DFT results

r2SCAN gives PtCu3 (Pm-3m, cubic) a lowest ω_opt(Γ) (< 0 if imaginary) of 141.7 cm-1, an average linear thermal expansion coefficient at 300 K of 11.96 ppm/K, a mode-averaged Grüneisen parameter at T = 300 K of 2.164, a heat capacity C_p at 300 K of 97.96 J/(mol K) and an absolute entropy at 298.15 K of 137.32 J/(mol K).
PET-OMAD-S (machine-learned potential) predicts that Cu3TaSe2Te2 (Cmm2, orthorhombic) has a lowest ω_opt(Γ) (< 0 if imaginary) of 62.67 cm-1, an average linear thermal expansion coefficient at 300 K of 10.86 ppm/K, a mode-averaged Grüneisen parameter at T = 300 K of 0.691, a heat capacity C_p at 300 K of 192.00 J/(mol K) and an absolute entropy at 298.15 K of 308.00 J/(mol K).
PET-OMAD-S (machine-learned potential) gives SrMg4Ge3 (P4/mmm, tetragonal) a lowest ω_opt(Γ) (< 0 if imaginary) of 54.24 cm-1, an average linear thermal expansion coefficient at 300 K of 18.83 ppm/K, a mode-averaged Grüneisen parameter at T = 300 K of 1.525, a heat capacity C_p at 300 K of 192.40 J/(mol K) and an absolute entropy at 298.15 K of 271.04 J/(mol K).
r2SCAN gives Ga2S2Te (I41md, tetragonal) a lowest ω_opt(Γ) (< 0 if imaginary) of 53.54 cm-1, an average linear thermal expansion coefficient at 300 K of 8.844 ppm/K, a mode-averaged Grüneisen parameter at T = 300 K of 0.562, a heat capacity C_p at 300 K of 114.15 J/(mol K) and an absolute entropy at 298.15 K of 165.50 J/(mol K).
PET-OMAD-S (machine-learned potential) gives GaAlPBi (Pmm2, orthorhombic) a lowest ω_opt(Γ) (< 0 if imaginary) of 58.14 cm-1, an average linear thermal expansion coefficient at 300 K of 5.388 ppm/K, a mode-averaged Grüneisen parameter at T = 300 K of 0.614, a heat capacity C_p at 300 K of 91.52 J/(mol K) and an absolute entropy at 298.15 K of 137.60 J/(mol K).
r2SCAN predicts that BaCaS2 (R-3m, rhombohedral) has a lowest ω_opt(Γ) (< 0 if imaginary) of 106.8 cm-1, an average linear thermal expansion coefficient at 300 K of 13.15 ppm/K, a CTE perpendicular to c at 300 K of 13.43 ppm/K, a linear thermal expansion coefficient parallel to the c axis at 300 K of 12.61 ppm/K, a mode-averaged Grüneisen parameter at T = 300 K of 1.440 and a heat capacity C_p at 300 K of 95.96 J/(mol K).
r2SCAN predicts that CdPbAs2 (P-4m2) has a lowest ω_opt(Γ) (< 0 if imaginary) of 37.26 cm-1, an average linear thermal expansion coefficient at 300 K of 5.460 ppm/K, a mode-averaged Grüneisen parameter at T = 300 K of 0.603, a heat capacity C_p at 300 K of 96.84 J/(mol K) and an absolute entropy at 298.15 K of 174.28 J/(mol K).
PET-OMAD-S (machine-learned potential) gives WTi2Si6 (C222, orthorhombic) a lowest ω_opt(Γ) (< 0 if imaginary) of 130.3 cm-1, an average linear thermal expansion coefficient at 300 K of 9.029 ppm/K, a mode-averaged Grüneisen parameter at T = 300 K of 1.656, a heat capacity C_p at 300 K of 196.56 J/(mol K) and an absolute entropy at 298.15 K of 194.76 J/(mol K).
r2SCAN predicts that PtCd3 (P4/mmm, tetragonal) has a lowest ω_opt(Γ) (< 0 if imaginary) of 48.47 cm-1, an average linear thermal expansion coefficient at 300 K of 23.81 ppm/K, a heat capacity C_p at 300 K of 104.72 J/(mol K) and an absolute entropy at 298.15 K of 192.96 J/(mol K).
PBEsol predicts that ScRhTe (F-43m, cubic) has a lowest ω_opt(Γ) (< 0 if imaginary) of 179.7 cm-1, an average linear thermal expansion coefficient at 300 K of 9.289 ppm/K, a mode-averaged Grüneisen parameter at T = 300 K of 1.811, a heat capacity C_p at 300 K of 71.52 J/(mol K) and an absolute entropy at 298.15 K of 96.96 J/(mol K).
PBEsol gives Al2PBi (I-42d, tetragonal) a lowest ω_opt(Γ) (< 0 if imaginary) of 55.89 cm-1, an average linear thermal expansion coefficient at 300 K of 3.176 ppm/K, a mode-averaged Grüneisen parameter at T = 300 K of 0.410, a heat capacity C_p at 300 K of 88.40 J/(mol K) and an absolute entropy at 298.15 K of 121.68 J/(mol K).
PBEsol predicts that L12 TaAl3 has a lowest ω_opt(Γ) (< 0 if imaginary) of 198.3 cm-1, an average linear thermal expansion coefficient at 300 K of 11.56 ppm/K, a mode-averaged Grüneisen parameter at T = 300 K of 1.898, a heat capacity C_p at 300 K of 92.80 J/(mol K) and an absolute entropy at 298.15 K of 110.32 J/(mol K). When TaAl3 (I4/mmm) is measured, the linear thermal expansion coefficient is 11.7 10⁻⁶/K.
PBEsol predicts that TaPt2 (I4/mmm, tetragonal) has a lowest ω_opt(Γ) (< 0 if imaginary) of 112.2 cm-1, an average linear thermal expansion coefficient at 300 K of 8.275 ppm/K, a CTE perpendicular to c at 300 K of 8.587 ppm/K, a linear thermal expansion coefficient parallel to the c axis at 300 K of 7.651 ppm/K, a mode-averaged Grüneisen parameter at T = 300 K of 2.691 and a heat capacity C_p at 300 K of 75.12 J/(mol K).
PET-OMAD-S (machine-learned potential) gives SnSiS4 (I-4, tetragonal) a lowest ω_opt(Γ) (< 0 if imaginary) of 85.46 cm-1, an average linear thermal expansion coefficient at 300 K of 10.30 ppm/K, a mode-averaged Grüneisen parameter at T = 300 K of 0.368, a heat capacity C_p at 300 K of 129.84 J/(mol K) and an absolute entropy at 298.15 K of 176.94 J/(mol K).
PBEsol gives Ti6Ga2O (Fm-3m, cubic) a lowest ω_opt(Γ) (< 0 if imaginary) of 156.1 cm-1, an average linear thermal expansion coefficient at 300 K of 8.009 ppm/K, a mode-averaged Grüneisen parameter at T = 300 K of 1.407, a heat capacity C_p at 300 K of 199.80 J/(mol K) and an absolute entropy at 298.15 K of 226.26 J/(mol K).
PBEsol gives TiNb2Mo (Fm-3m, cubic) a lowest ω_opt(Γ) (< 0 if imaginary) of 166.7 cm-1, an average linear thermal expansion coefficient at 300 K of 7.272 ppm/K, a mode-averaged Grüneisen parameter at T = 300 K of 1.638, a heat capacity C_p at 300 K of 99.28 J/(mol K) and an absolute entropy at 298.15 K of 133.92 J/(mol K).
PBEsol predicts that InGaSb2 (C222, orthorhombic) has a lowest ω_opt(Γ) (< 0 if imaginary) of 22.99 cm-1, an average linear thermal expansion coefficient at 300 K of 20.83 ppm/K, a mode-averaged Grüneisen parameter at T = 300 K of 2.200, a heat capacity C_p at 300 K of 103.08 J/(mol K) and an absolute entropy at 298.15 K of 200.36 J/(mol K).
r2SCAN predicts that KSbO2 (C2/c) has a lowest ω_opt(Γ) (< 0 if imaginary) of 67.70 cm-1, an average linear thermal expansion coefficient at 300 K of 29.36 ppm/K, a mode-averaged Grüneisen parameter at T = 300 K of 1.118, a heat capacity C_p at 300 K of 86.48 J/(mol K) and an absolute entropy at 298.15 K of 111.64 J/(mol K).
PBEsol predicts that Mg4SiGe (R-3m, rhombohedral) has a lowest ω_opt(Γ) (< 0 if imaginary) of 100.5 cm-1, an average linear thermal expansion coefficient at 300 K of 14.77 ppm/K, a CTE perpendicular to c at 300 K of 14.93 ppm/K, a linear thermal expansion coefficient parallel to the c axis at 300 K of 14.46 ppm/K, a mode-averaged Grüneisen parameter at T = 300 K of 1.367 and a heat capacity C_p at 300 K of 139.38 J/(mol K).
PBEsol predicts that Al3P2As (Pmn21, orthorhombic) has a lowest ω_opt(Γ) (< 0 if imaginary) of 78.10 cm-1, an average linear thermal expansion coefficient at 300 K of 2.908 ppm/K, a mode-averaged Grüneisen parameter at T = 300 K of 0.432, a heat capacity C_p at 300 K of 126.96 J/(mol K) and an absolute entropy at 298.15 K of 142.44 J/(mol K).
r2SCAN gives ScPd2Cu (P4/mmm, tetragonal) a lowest ω_opt(Γ) (< 0 if imaginary) of 139.0 cm-1, an average linear thermal expansion coefficient at 300 K of 12.18 ppm/K, a mode-averaged Grüneisen parameter at T = 300 K of 2.091, a heat capacity C_p at 300 K of 97.36 J/(mol K) and an absolute entropy at 298.15 K of 134.00 J/(mol K).
PBEsol gives YSc4InN6 (P-3m1, trigonal) a lowest ω_opt(Γ) (< 0 if imaginary) of 81.39 cm-1, an average linear thermal expansion coefficient at 300 K of 8.950 ppm/K, a mode-averaged Grüneisen parameter at T = 300 K of 1.931, a heat capacity C_p at 300 K of 241.4 J/(mol K) and an absolute entropy at 298.15 K of 228.2 J/(mol K).
PET-OMAD-S (machine-learned potential) predicts that PdCuSc2 (Fm-3m, cubic) has a lowest ω_opt(Γ) (< 0 if imaginary) of 83.79 cm-1, an average linear thermal expansion coefficient at 300 K of 13.75 ppm/K, a mode-averaged Grüneisen parameter at T = 300 K of 1.837, a heat capacity C_p at 300 K of 97.40 J/(mol K) and an absolute entropy at 298.15 K of 150.32 J/(mol K).
PBEsol gives CuAg (P-6m2, hexagonal) a lowest ω_opt(Γ) (< 0 if imaginary) of 94.66 cm-1, an average linear thermal expansion coefficient at 300 K of 17.79 ppm/K, a CTE perpendicular to c at 300 K of 20.07 ppm/K, a linear thermal expansion coefficient parallel to the c axis at 300 K of 13.22 ppm/K, a mode-averaged Grüneisen parameter at T = 300 K of 2.545 and a heat capacity C_p at 300 K of 50.48 J/(mol K).
r2SCAN predicts that BaSnO3 (Cmcm) has a lowest ω_opt(Γ) (< 0 if imaginary) of 74.52 cm-1, an average linear thermal expansion coefficient at 300 K of 8.309 ppm/K, a mode-averaged Grüneisen parameter at T = 300 K of 1.425, a heat capacity C_p at 300 K of 103.75 J/(mol K) and an absolute entropy at 298.15 K of 113.60 J/(mol K). In the lab, BaSnO3 (Pm-3m) shows a linear thermal expansion coefficient of 9.3 10⁻⁶/K (polycrystal, 95% dense, 300 to 1773 K).
r2SCAN predicts that Sc2RuCo (P4/mmm, tetragonal) has a lowest ω_opt(Γ) (< 0 if imaginary) of 149.8 cm-1, an average linear thermal expansion coefficient at 300 K of 8.742 ppm/K, a CTE perpendicular to c at 300 K of 8.672 ppm/K, a linear thermal expansion coefficient parallel to the c axis at 300 K of 8.883 ppm/K, a mode-averaged Grüneisen parameter at T = 300 K of 1.470 and a heat capacity C_p at 300 K of 94.96 J/(mol K).
r2SCAN gives BaSb (P-6m2) a lowest ω_opt(Γ) (< 0 if imaginary) of 79.49 cm-1, an average linear thermal expansion coefficient at 300 K of 13.08 ppm/K, a CTE perpendicular to c at 300 K of 12.03 ppm/K, a linear thermal expansion coefficient parallel to the c axis at 300 K of 15.18 ppm/K, a mode-averaged Grüneisen parameter at T = 300 K of 1.139 and a heat capacity C_p at 300 K of 49.78 J/(mol K).
PET-OMAD-S (machine-learned potential) predicts that Ba2ZrPdO6 (Fm-3m, cubic) has a lowest ω_opt(Γ) (< 0 if imaginary) of 115.0 cm-1, an average linear thermal expansion coefficient at 300 K of 8.401 ppm/K, a mode-averaged Grüneisen parameter at T = 300 K of 1.591, a heat capacity C_p at 300 K of 207.6 J/(mol K) and an absolute entropy at 298.15 K of 232.1 J/(mol K).
PET-OMAD-S (machine-learned potential) gives MgPt2Al (P4/mmm, tetragonal) a lowest ω_opt(Γ) (< 0 if imaginary) of 90.54 cm-1, an average linear thermal expansion coefficient at 300 K of 11.60 ppm/K, a mode-averaged Grüneisen parameter at T = 300 K of 2.191, a heat capacity C_p at 300 K of 93.72 J/(mol K) and an absolute entropy at 298.15 K of 128.72 J/(mol K).
PBEsol predicts that Sc2AlN3 (P2/m, monoclinic) has a lowest ω_opt(Γ) (< 0 if imaginary) of 138.6 cm-1, an average linear thermal expansion coefficient at 300 K of 10.24 ppm/K, a mode-averaged Grüneisen parameter at T = 300 K of 2.271, a heat capacity C_p at 300 K of 113.88 J/(mol K) and an absolute entropy at 298.15 K of 92.58 J/(mol K).
r2SCAN predicts that Ag2Al (Fm-3m, cubic) has a lowest ω_opt(Γ) (< 0 if imaginary) of 111.9 cm-1, an average linear thermal expansion coefficient at 300 K of 18.76 ppm/K, a mode-averaged Grüneisen parameter at T = 300 K of 2.187, a heat capacity C_p at 300 K of 74.70 J/(mol K) and an absolute entropy at 298.15 K of 122.43 J/(mol K). When Ag2Al (P63/mmc) is measured, the heat capacity is 75.3 J/(mol K) (298 K). When Ag2Al (P63/mmc) is measured, the linear thermal expansion coefficient is 23 10⁻⁶/K (293 K, polycrystalline average derived from measured a- and c-axis expansion, X-ray diffraction).
PBEsol predicts that Ga2Al3Sb5 (Imm2, orthorhombic) has a lowest ω_opt(Γ) (< 0 if imaginary) of 48.38 cm-1, an average linear thermal expansion coefficient at 300 K of 4.266 ppm/K, a mode-averaged Grüneisen parameter at T = 300 K of 0.512, a heat capacity C_p at 300 K of 232.2 J/(mol K) and an absolute entropy at 298.15 K of 358.5 J/(mol K).